Calculated properties

[r2SCAN] chalcopyrite zinc germanium arsenide (I4̄2d), +3.6% equibiaxial strain in (001) (remark: without LO-TO splitting): highest-frequency Γ mode without LO–TO splitting = 260 cm⁻¹; vs observed: unstrained ZnGeAs2 (I-42d): highest zone-centre phonon 276 cm⁻¹ (room-temperature micro-Raman)
[r2SCAN] SrPt₂O₆ (P3̄1m) (remark: without LO-TO splitting): highest-frequency Γ mode without LO–TO splitting = 656 cm⁻¹
[PBEsol] CaMgSi (calcium magnesium silicide) (F4̄3m) (remark: without LO-TO splitting): highest-frequency Γ mode without LO–TO splitting = 277 cm⁻¹
[PBEsol] WSiC₂ (Pmc2₁) (remark: without LO-TO splitting): highest-frequency Γ mode without LO–TO splitting = 816 cm⁻¹
[PBEsol] WRhCu₄ (F4̄3m) (remark: without LO-TO splitting): highest-frequency Γ mode without LO–TO splitting = 421 cm⁻¹
[r2SCAN] B2NP (Pmn21) (remark: without LO-TO splitting): highest-frequency Γ mode without LO–TO splitting = 990 cm⁻¹
[HSE06+D3] CO₂ (carbon dioxide) (P4₂/mnm), under 6 GPa (remark: without LO-TO splitting): highest-frequency Γ mode without LO–TO splitting = 2447 cm⁻¹; vs observed: CO2 (alpha-CO2 (cubic), Pa-3): highest zone-centre phonon 2344 cm⁻¹ (film, 65 K, infrared transmission spectroscopy)
[r2SCAN] NbNi₂ (Immm) (remark: without LO-TO splitting): highest-frequency Γ mode without LO–TO splitting = 239 cm⁻¹
[rVV10] C16H10ZnN4O2 (P-1), at 3 GPa (remark: without LO-TO splitting): highest-frequency Γ mode without LO–TO splitting = 3157 cm⁻¹
[PET-OMat-S (machine-learned potential)] In₂TeS₄ (I4/m) (remark: without LO-TO splitting): highest-frequency Γ mode without LO–TO splitting = 333 cm⁻¹
[r2SCAN] Zn₂TaN₃ (Cmc2₁) (remark: without LO-TO splitting): highest-frequency Γ mode without LO–TO splitting = 845 cm⁻¹
[r2SCAN] Sr₃Zn₂P₄ (C2/m) (remark: without LO-TO splitting): highest-frequency Γ mode without LO–TO splitting = 421 cm⁻¹
[PBEsol] LiIrBi₂O₆ (R3), biaxially strained by -3.6% in the (112̄0) plane, cell otherwise fixed (remark: without LO-TO splitting): highest-frequency Γ mode without LO–TO splitting = 666 cm⁻¹
[EAM (force field)] Co₂FeAl (Fm3̄m), -3.6% uniaxial deformation along [001] (remark: without LO-TO splitting): highest-frequency Γ mode without LO–TO splitting = 343 cm⁻¹
[r2SCAN+rVV10] K₂SmP₂S₇ (C2) (remark: without LO-TO splitting): highest-frequency Γ mode without LO–TO splitting = 634 cm⁻¹
[r2SCAN+U] CsNi₂F₆ (Fd3̄m) (remark: without LO-TO splitting): highest-frequency Γ mode without LO–TO splitting = 529 cm⁻¹
[HSE06] YPdAg₄ (F4̄3m) (remark: without LO-TO splitting): highest-frequency Γ mode without LO–TO splitting = 261 cm⁻¹
[r2SCAN] K₂Al₂Sb₂O₇ (P3̄m1) (remark: without LO-TO splitting): highest-frequency Γ mode without LO–TO splitting = 1002 cm⁻¹
[PBEsol] BaOsFeO6 (P312) (remark: doubtful; without LO-TO splitting): highest-frequency Γ mode without LO–TO splitting = 690 cm⁻¹
[MACE-MPA-0 (machine-learned potential)] TiMoSb (I4mm) (remark: without LO-TO splitting): highest-frequency Γ mode without LO–TO splitting = 223 cm⁻¹
[PBEsol] Hf₃RhCo₂Al₃ (P6̄2m) (remark: without LO-TO splitting): highest-frequency Γ mode without LO–TO splitting = 362 cm⁻¹
[r2SCAN+rVV10] CrAsSe4 (C2/m) (remark: without LO-TO splitting): highest-frequency Γ mode without LO–TO splitting = 283 cm⁻¹
[SevenNet-0 (machine-learned potential)] Hf₂N (dihafnium nitride) (Pnnm) (remark: without LO-TO splitting): highest-frequency Γ mode without LO–TO splitting = 449 cm⁻¹